{"formula": "In2W3O12 (Pbcn, 68 atoms per cell, diffraction)", "source": "lab-measured", "volume of the unit cell": "1250 Å³, or 18.38 Å³ per atom"}
{"formula": "BeH8N2F4 (Pnma, 60 atoms per cell, diffraction)", "source": "lab-measured", "volume of the unit cell": "468.2 Å³, or 7.80 Å³ per atom"}
{"formula": "Rb2VP2O8 (P212121, 52 atoms per cell, diffraction)", "source": "lab-measured", "volume of the unit cell": "833.9 Å³, or 16.04 Å³ per atom"}
{"formula": "NaCl (fcc, Fm-3m, Z = 4, 298 K)", "source": "lab-measured", "volume of the unit cell": "179.4 Å³, or 22.43 Å³ per atom"}
{"formula": "Cr2Fe3Si3O12 (Ia-3d, Z = 8, diffraction)", "source": "lab-measured", "volume of the unit cell": "1589 Å³, or 9.93 Å³ per atom"}
{"formula": "Re2NiH8O12 (P-1, 23 atoms per cell, diffraction)", "source": "lab-measured", "volume of the unit cell": "270.1 Å³, or 11.75 Å³ per atom"}
{"formula": "TmSb (NaCl type, Fm-3m, 8 atoms per cell)", "source": "lab-measured", "volume of the unit cell": "225.1 Å³, or 28.14 Å³ per atom"}
{"formula": "Nb2N (β, P-31m, Z = 3)", "source": "lab-measured", "volume of the unit cell": "119.8 Å³, or 13.32 Å³ per atom"}
{"formula": "NaH7C2S2O4 (Pna21, Z = 4, 223 K, diffraction)", "source": "lab-measured", "volume of the unit cell": "722.2 Å³, or 11.29 Å³ per atom"}
{"formula": "CoGe (P213, 8 atoms per cell, 295 K, powder X-ray diffraction)", "source": "lab-measured", "volume of the unit cell": "99.9 Å³, or 12.49 Å³ per atom"}
{"formula": "Pb2CCl2O3 (P4/mbm, 32 atoms per cell, diffraction)", "source": "lab-measured", "volume of the unit cell": "584.9 Å³, or 18.28 Å³ per atom"}
{"formula": "C8H6Cl3NO (Pc, Z = 2, 293 K, diffraction)", "source": "lab-measured", "volume of the unit cell": "468.4 Å³, or 12.33 Å³ per atom"}
{"formula": "Sc2Re3Si4 (P41212, 36 atoms per cell, diffraction)", "source": "lab-measured", "volume of the unit cell": "541.5 Å³, or 15.04 Å³ per atom"}
{"formula": "Mg3Au (DO18, P63/mmc, Z = 2)", "source": "lab-measured", "volume of the unit cell": "157.7 Å³, or 19.72 Å³ per atom"}
{"formula": "TaNi3 (I4/mmm, Z = 2, diffraction)", "source": "lab-measured", "volume of the unit cell": "98.07 Å³, or 12.26 Å³ per atom"}
{"formula": "Er (P63/mmc, 2 atoms per cell, 43 K, diffraction)", "source": "lab-measured", "volume of the unit cell": "61.01 Å³, or 30.50 Å³ per atom"}